Calculated properties

[DFT-r2SCAN] fcc metallic lead: near-Fermi-level density of states (DOS, window half-width ≈ 0.2 eV) = 0.488 states/eV per atom, mean Fermi speed = 14.53 10⁵ m/s, shear modulus (VRH average) = 11.54 GPa, modulus of elasticity (Hill average) = 31.85 GPa, elastic stiffness constant C11 = 52.67 GPa, elastic stiffness constant C12 = 40.35 GPa; vs lab value: shear modulus 5.5 GPa (typical value), Young's modulus 16 GPa, C11 49.5 GPa (at room temperature, on a single crystal), C12 42.31 GPa (fcc, single crystal, 296 K, adiabatic)
[r²SCAN+rVV10] HfTiO [P3m1, No. 156]: near-Fermi-level density of states (DOS, window half-width ≈ 0.2 eV) = 0.272 states/eV per atom, mean Fermi speed = 5.324 10⁵ m/s
[DFT-PBEsol] V2Au3Zn [P4/mmm, No. 123], lattice fixed to that of V2Pt3Zn: near-Fermi-level density of states (DOS, window half-width ≈ 0.2 eV) = 0.923 states/eV per atom
[DFT-r2SCAN] Ni2InSn2(100) slab [Pmmn, No. 59], 8.8 Å thick layer: near-Fermi-level density of states (DOS, window half-width ≈ 0.2 eV) = 0.433 states/eV per atom